Computed values

AcPrI$_6$ (space group P-6, hexagonal) was studied in r2SCAN+rVV10, where its V/N equals 40.4 Å³/atom.

Al$_3$Cu (space group Cmmm, orthorhombic) was studied in r²SCAN, where its V/N equals 14.7 Å³/atom.

PbGeF$_6$ (space group R-3m, rhombohedral) was studied in r²SCAN, where its V/N equals 24.4 Å³/atom.

Within r²SCAN, InAuTh (space group P-62m, hexagonal) is found to have a V/N of 24.6 Å³/atom.

DyGaO3 (space group Pnma) was studied in HSE, where its V/N equals 10.9 Å³/atom.

PNiSe$_3$ (space group C2/m, monoclinic) (under 4.5 GPa) was studied in rVV10, where its V/N equals 19.6 Å³/atom.

Li$_4$SeS (space group R-3m, rhombohedral) ((1+1) SL) was studied in GGA-PBE, where its V/N equals 16.7 Å³/atom.

Zn$_2$STe (space group P3m1, trigonal) (under 1 GPa) was studied in LDA, where its V/N equals 22.3 Å³/atom.

Within GGA-PBE, HfTbF$_7$ (space group P2$_1$/m, monoclinic) is found to have a V/N of 16.1 Å³/atom.

BaLiF$_3$ (space group Pm-3m, cubic) (under 8 GPa) was studied in PET-OMat-S (machine-learned potential), where its V/N equals 12.1 Å³/atom.

Within r²SCAN, PbFCl-type CaBrF is found to have a V/N of 20.6 Å³/atom.

Within r²SCAN, ThV2Si2C (space group P4/mmm) is found to have a V/N of 15.1 Å³/atom.

RbDySe2 (space group R-3m) was studied in r²SCAN, where its V/N equals 30.6 Å³/atom.

BN (space group F-43m) (at 6 GPa) was studied in PBE+D3, where its V/N equals 5.8 Å³/atom. In the lab, BN (F-43m) at ambient pressure shows a volume of 5.91 Å³/atom (diffraction).

Within PET-OMat-S (machine-learned potential), SnCa (space group Cmcm, orthorhombic) is found to have a V/N of 30.8 Å³/atom.

LuAg4 (space group I4/m) was studied in r²SCAN, where its V/N equals 18.6 Å³/atom. Measurements on it find a volume of 18.50 Å³/atom (diffraction).